Simulation summary

[r2SCAN] orthorhombic VRu2Rh5 in Fmm2: bare Drude plasma energy = 4.69 eV, minimum unscreened plasma energy over polarizations = 4.04 eV, position of the lowest plasmon resonance = 10.01 eV, Q_LSP (−ε′/ε″) at 633 nm = 0.32, solar absorptivity of the opaque material = 26 %, T_vis of a 10 nm film = 8 %
[HSE06+D3] trigonal Ga2TeS in P-3m1, uniaxial [1-100] strain of +0.8%: average lateral strain = -0.128 %
[r2SCAN] tetragonal CrPd12Bi3 in P4/mmm: electron occupation of the 6p subshell per bismuth atom = 2.9, Bi 6p-band center vs. EF (occupied states) = -4.70 eV
[HSE06] SrCa4P8 in C2/m: calculated lowest direct bandgap = 1.87 eV, calculated Eg (with SOC) = 1.86 eV
[r²SCAN with HSE06 band edges] Sr2CaWO6 in P21/c, Li on Sr's site: PL FWHM (300 K, electron capture, initial charge 0) = 0.75 eV
[r²SCAN+U] trigonal CaInPuBr6 in P-31c: atomic volume = 37.8 Å3/atom
[r2SCAN] Ti4Fe2Si5 in Ibam: electric field gradient Vzz at Fe = 4.34 ×10²¹ V/m², EFG asymmetry (Fe) = 0.64
[r2SCAN] trigonal Ti3Cu4Al2 in P-3m1: nearest-neighbour Cu–Al distance = 2.53 Å, nearest-neighbour Ti–Cu distance = 2.55 Å
[r2SCAN] tetragonal Pd5Cu4Au4 in I4/m: imaginary part of the dielectric constant due to interband transitions at 0.5 eV = 84, imaginary part of the dielectric constant due to interband transitions at 0.75 eV = 45, imaginary part of the dielectric constant due to interband transitions at 1 eV = 34, imaginary part of the dielectric constant due to interband transitions at 1.25 eV = 29, imaginary part of the dielectric constant due to interband transitions at 1.5 eV = 24, imaginary part of the dielectric constant due to interband transitions at 2 eV = 17
[r2SCAN] monoclinic VRh8Ga2 in C2/m: Ga quadrupolar coupling magnitude = 13.9 MHz, highest pure quadrupole resonance frequency of gallium = 7.02 MHz
[optB86b-vdW] orthorhombic Mn3B4 in Immm: a-axis length = 2.946 Å, unit cell dimension b = 2.970 Å, c lattice constant = 12.619 Å [measured: a = 2.96, b = 3.032, c = 12.86 Å (diffraction, on the paper's own axes)]
[r²SCAN + SOC] cubic HoNiSb in F-43m, p-type conduction (remark: The undoped crystal's own electrons and holes change the coefficient by 10 μV/K or more up to 10¹⁹ per cm³ at 600 K and up to 10²⁰ at 900 K, and the second set's often at heavier doping and lower temperature too. Those values hang on the gap, and on giving electrons and holes the same relaxation time. In the DFT code and without spin-orbit coupling, HSE06 gives these bands a gap of 0.44 eV): Seebeck coefficient S at T = 300 K and doping concentration 1e+18 cm⁻³ = 476 uV/K, Seebeck coefficient S at T = 300 K and doping concentration 1e+19 cm⁻³ = 284 uV/K, Seebeck coefficient S at T = 300 K and doping concentration 1e+20 cm⁻³ = 119 uV/K, Seebeck coefficient S at T = 300 K and doping concentration 1e+21 cm⁻³ = 32 uV/K
[r²SCAN with HSE06 band edges] VIr3 on InAlAs2(110) (remark: this method failed its lab check): n-SBH = 0.64 eV, p-SBH = 0.72 eV
[r2SCAN] orthorhombic Ag2Au2Al in Cmc21: plasma frequency = 6.10 eV, root-mean-square Fermi velocity = 9.35 ×10⁵ m/s, ρ0 × λ = 13.0 ×10⁻¹⁶ Ω m², min. plasma freq. = 5.58 eV, largest intraband plasma frequency = 6.58 eV, figure of merit ρλ along the optimal transport axis = 11.9 ×10⁻¹⁶ Ω m²
[r²SCAN+rVV10 shifted to the HSE06 gap] cubic Tl2CuRhBr6 in Fm-3m: refractive index extrapolated to infinite wavelength = 2.85, electronic contribution to the dielectric constant = 8.11, 589 nm refractive index = 4.40, threshold energy for direct absorption of 1 per micrometer = 1.90 eV, calculated absorption threshold measured from the band-gap energy = 0.87 eV, threshold energy for direct absorption of 10 per micrometer = 2.11 eV
[r²SCAN+rVV10] cubic SiGe (110)/cubic CaS (100) junction, coincidence cell 2: W_sep = 0.448 J m⁻², d_min (film–substrate) = 2.40 Å, interface dipole barrier = 2.02 eV